Calculated properties

Task: estimate the r2SCAN meta-GGA result for B2 NiAl in Pm-3m.
Answer: elastic constant C44 135.7 GPa, Poisson's ratio (Hill average) 0.302, longitudinal speed of sound in a polycrystal 7.003 km/s, transverse speed of sound in a polycrystal 3.732 km/s and elastic Debye temperature 546.7 K
As measured, it has a C44 of 116 GPa and a Poisson's ratio of 0.318 (ultrasonic pulse-echo).

Q: What does PET-OMat-S (machine-learned potential) give for Y3As2Bi in P-3m1?
A: The elastic constant C44 is 51.83 GPa, the Poisson's ratio (Hill average) is 0.259, the longitudinal speed of sound in a polycrystal is 4.224 km/s, the transverse speed of sound in a polycrystal is 2.409 km/s and the elastic Debye temperature is 266.0 K.

Task: estimate the SevenNet-0 (machine-learned potential) result for tetragonal K2BaPtO4 in I-4m2, no. 119.
Answer: elastic constant C44 11.23 GPa, Poisson's ratio (Hill average) 0.328, longitudinal speed of sound in a polycrystal 3.983 km/s, transverse speed of sound in a polycrystal 2.014 km/s and elastic Debye temperature 253.1 K

Q: What does PET-OMat-S (machine-learned potential) give for tetragonal TaNi6Si in P4/mmm, no. 123?
A: The elastic constant C44 is 121.0 GPa, the Poisson's ratio (Hill average) is 0.316, the longitudinal speed of sound in a polycrystal is 5.817 km/s, the transverse speed of sound in a polycrystal is 3.015 km/s and the elastic Debye temperature is 444.7 K.

Task: estimate the DFT (PBEsol) result for tetragonal Na2CuPS4 in I-4, no. 82.
Answer: elastic constant C44 19.16 GPa, Poisson's ratio (Hill average) 0.375, longitudinal speed of sound in a polycrystal 4.240 km/s, transverse speed of sound in a polycrystal 1.894 km/s and elastic Debye temperature 232.6 K

Task: estimate the r2SCAN meta-GGA result for trigonal MoRu5Co in P3m1, no. 156 (remark: doubtful).
Answer: elastic constant C44 137.1 GPa and Poisson's ratio (Hill average) 0.286

Q: What does MACE-MPA-0 (machine-learned potential) give for In5N4Sb in R3m?
A: The elastic constant C44 is 10.60 GPa, the Poisson's ratio (Hill average) is 0.324, the longitudinal speed of sound in a polycrystal is 3.618 km/s, the transverse speed of sound in a polycrystal is 1.845 km/s and the elastic Debye temperature is 225.2 K.

Task: estimate the MACE-MPA-0+D3(BJ) (machine-learned potential) result for tetragonal Ba2Y2Sn2O in I4/mmm, no. 139.
Answer: elastic constant C44 19.40 GPa, Poisson's ratio (Hill average) 0.239, longitudinal speed of sound in a polycrystal 3.747 km/s, transverse speed of sound in a polycrystal 2.194 km/s and elastic Debye temperature 234.6 K